Calculated properties

At the PET-OMat-S (machine-learned potential) level, Y6AlGaN2 [Fm-3m] (+4.5% shear strain between [110] and [001]) shows a minimum optical phonon frequency ω_min at the Γ point (imaginary modes negative) of 44.34 cm^-1.
At the PET-OMAD-S (machine-learned potential) level, Ti2GaN [R-3m] shows a minimum optical phonon frequency ω_min at the Γ point (imaginary modes negative) of 132.4 cm^-1.
According to HSE06, Ta2CrRu [Fm-3m] has a minimum optical phonon frequency ω_min at the Γ point (imaginary modes negative) of 172.1 cm^-1.
At the PBEsol level, VMo2N3 [R32] shows a minimum optical phonon frequency ω_min at the Γ point (imaginary modes negative) of 254.1 cm^-1, an e-ph resistivity at 300 K (I ∥ ab) of 13.77 μΩ cm, an e-ph resistivity at 300 K (I ∥ c) of 10.13 μΩ cm, a λep of 0.499 and an electronic MFP λe (T = 300 K) of 6.106 nm.
At the r2SCAN level, Ba2RuZnO6 [Fm-3m] (+1% uniaxial strain along [111]) (remark: not the ground state) shows a minimum optical phonon frequency ω_min at the Γ point (imaginary modes negative) of 116.6 cm^-1.
At the PBEsol level, Hg2Zn2Se3Te [P-4m2] shows a minimum optical phonon frequency ω_min at the Γ point (imaginary modes negative) of 13.82 cm^-1.
At the r2SCAN level, In4GaN5 [R3m] shows a minimum optical phonon frequency ω_min at the Γ point (imaginary modes negative) of 53.80 cm^-1, an isotropic average of the lattice thermal conductivity tensor at 300 K of 51.76 W m-1 K-1, a κ_lat ⊥ c at 300 K of 57.66 W m-1 K-1 and an average lattice thermal conductivity of the isotopically pure crystal at 300 K of 52.54 W m-1 K-1. In the lab, In0.80Ga0.20N (alloy, P63mc) shows a thermal conductivity of 5.3 W/(m K) (film, 723 nm, 295 K, time-domain thermoreflectance) and a thermal conductivity of 5.1 W/(m K) (film, 302 nm, 295 K, time-domain thermoreflectance).
According to HSE06, ε-TiO (+1.5% biaxial strain in the (0001) plane) has a minimum optical phonon frequency ω_min at the Γ point (imaginary modes negative) of 257.8 cm^-1.
At the HSE06 level, MgMnCo2 [P4/mmm] (remark: doubtful: it relaxed to a cell whose proportions differ from the given one's by over 8%) shows a minimum optical phonon frequency ω_min at the Γ point (imaginary modes negative) of 132.3 cm^-1.
According to PBEsol, HfAuCu4 [F-43m] (+2% biaxial strain in the (001) plane) has a minimum optical phonon frequency ω_min at the Γ point (imaginary modes negative) of 92.14 cm^-1.
At the PBEsol level, LuAlTa2O8 [Imm2] shows a minimum optical phonon frequency ω_min at the Γ point (imaginary modes negative) of 53.26 cm^-1, an average electronic part of the relative permittivity of 4.981 and a direction-averaged n(0) of 2.232.
At the MACE-MPA-0 (machine-learned potential) level, TaNiSi [F-43m] (+2% biaxial strain in the (001) plane, other dimensions held) shows a minimum optical phonon frequency ω_min at the Γ point (imaginary modes negative) of 163.1 cm^-1.
According to LDA, CuAlBr4 [I-4] has a minimum optical phonon frequency ω_min at the Γ point (imaginary modes negative) of 51.70 cm^-1.
According to PBEsol, Li2MgGeTe4 [I-4] (+2% biaxial strain in the (001) plane) has a minimum optical phonon frequency ω_min at the Γ point (imaginary modes negative) of 36.37 cm^-1, an average electronic part of the relative permittivity of 7.115 and a direction-averaged n(0) of 2.667.
At the r2SCAN level, Ta5Cu [Cmmm] shows a minimum optical phonon frequency ω_min at the Γ point (imaginary modes negative) of 88.56 cm^-1.
At the PBEsol level, SrMgCuGa [R3m] shows a minimum optical phonon frequency ω_min at the Γ point (imaginary modes negative) of 82.88 cm^-1, an e-ph resistivity at 300 K (I ∥ ab) of 18.48 μΩ cm, an e-ph resistivity at 300 K (I ∥ c) of 57.48 μΩ cm, a λep of 0.474 and an electronic MFP λe (T = 300 K) of 6.397 nm.
According to LDA, Ti2Bi [I4/mmm] (+3% biaxial strain in the (100) plane) has a minimum optical phonon frequency ω_min at the Γ point (imaginary modes negative) of 60.83 cm^-1.
According to LDA, C3IN [P21/m] (at 3 GPa) has a minimum optical phonon frequency ω_min at the Γ point (imaginary modes negative) of 50.68 cm^-1.
At the PBEsol level, Ti2SnO6 [Ima2] shows a minimum optical phonon frequency ω_min at the Γ point (imaginary modes negative) of -28.09 cm^-1, an average electronic part of the relative permittivity of 3.256 and a direction-averaged n(0) of 1.805.
At the rVV10 level, ScSbSeTe2 [C2/m] shows a minimum optical phonon frequency ω_min at the Γ point (imaginary modes negative) of 39.23 cm^-1.
At the LDA level, CuAl2-type AgIn2 shows a minimum optical phonon frequency ω_min at the Γ point (imaginary modes negative) of 53.54 cm^-1.
At the SevenNet-0 (machine-learned potential) level, NaPS [P21/m] shows a minimum optical phonon frequency ω_min at the Γ point (imaginary modes negative) of 39.80 cm^-1.
According to PBEsol, NiCuAl [Cmcm] has a minimum optical phonon frequency ω_min at the Γ point (imaginary modes negative) of 92.53 cm^-1.
According to MACE-MPA-0 (machine-learned potential), TaNi2Cu [P4/mmm] has a minimum optical phonon frequency ω_min at the Γ point (imaginary modes negative) of 112.1 cm^-1.
According to WC, BaSrAuAg [F-43m] has a minimum optical phonon frequency ω_min at the Γ point (imaginary modes negative) of 58.84 cm^-1.
According to r2SCAN, GaAl4N2As3 [R3m] (-0.75% biaxial strain in the (0001) plane) has a minimum optical phonon frequency ω_min at the Γ point (imaginary modes negative) of 51.67 cm^-1.
According to r2SCAN, CaLa2Ga3 [P4/mmm] (-1.2% uniaxial strain along [001]) has a minimum optical phonon frequency ω_min at the Γ point (imaginary modes negative) of 56.22 cm^-1.
According to r2SCAN, delafossite CuAlO2 [R-3m] (-1% biaxial strain in the (11-20) plane) has a minimum optical phonon frequency ω_min at the Γ point (imaginary modes negative) of 153.1 cm^-1, an isotropic average of the lattice thermal conductivity tensor at 300 K of 70.09 W m-1 K-1, a κ_lat ⊥ c at 300 K of 63.85 W m-1 K-1, a lattice contribution to the c-axis thermal conductivity at 300 K of 82.55 W m-1 K-1 and an average lattice thermal conductivity of the isotopically pure crystal at 300 K of 71.26 W m-1 K-1. Experimentally, unstrained CuAlO2 (delafossite, R-3m) has a thermal conductivity of 3.5 W/(m K) (298 K, bulk material) and a thermal conductivity of 3.5 W/(m K) (298 K).
At the PBEsol level, NbTi3Si4 [Pm] shows a minimum optical phonon frequency ω_min at the Γ point (imaginary modes negative) of 164.5 cm^-1, a λep of 0.337 and an electronic MFP λe (T = 300 K) of 6.062 nm.
According to SevenNet-l3i5+D3(BJ) (machine-learned potential), Mo2SSe2Te [Pm] (+2% biaxial strain in the (001) plane) has a minimum optical phonon frequency ω_min at the Γ point (imaginary modes negative) of 79.13 cm^-1.
At the PET-OMAD-S (machine-learned potential) level, Ti5Te [Cmmm] (at 8 GPa) shows a minimum optical phonon frequency ω_min at the Γ point (imaginary modes negative) of 87.23 cm^-1.
According to PET-MAD-S 1.6 (machine-learned potential), Ba2PdPtH8 [C2/m] has a minimum optical phonon frequency ω_min at the Γ point (imaginary modes negative) of 52.27 cm^-1.